FePt<sub>3</sub> in #194; MEAM (force field); volume: 14.2 Å³/atom [measured: FePt3 (Pm-3m): volume 14.42 Å³/atom (diffraction)]
NaZn2(HPO4)(PO4) in P-1; r²SCAN (remark: without LO-TO splitting); highest zone-center phonon: 3147 cm-1
KAgPu<sub>2</sub>Cl<sub>8</sub> in #10; HSE; calculated least direct gap: 3.49 eV
C14 TaCo<sub>2</sub>, Mn<sub>Ta</sub>, 1 in 12; GGA-PBEsol; density of states within about 0.4 eV of the Fermi level: 1.336 states/eV per atom; spin polarisation near the Fermi level: -12.10 %; net spin moment of the cell: 14.04 μB; largest spin moment on one atom: 3.002 μB
YScO<sub>3</sub> (yttrium orthoscandate) in #73; HSE; calculated band gap: 5.62 eV [measured: YScO3 (amorphous): band gap 6.0 eV (film)]
Nb<sub>11</sub>W in #71; r²SCAN; plasma frequency: 6.38 eV; rms Fermi velocity: 4.69 ×10⁵ m/s; resistivity times mean free path: 6.20 ×10⁻¹⁶ Ω m²; lowest plasma frequency: 6.18 eV; highest plasma frequency: 6.56 eV; resistivity times mean free path along best axis: 6.03 ×10⁻¹⁶ Ω m²
Ba<sub>4</sub>Pd<sub>2</sub>TiO<sub>8</sub> (001) surface in #71, slab: large; the study of adsorption in HSE06 (starting from r²SCAN's structures); adsorption energy of CO by HSE06: -0.40 eV
P-3m1 La2O3(0001) on Fdd2 Au2O3(010); r²SCAN+rVV10; work of separation: 2.29 J/m²; shortest distance across: 1.96 Å; interface dipole: -1.65 eV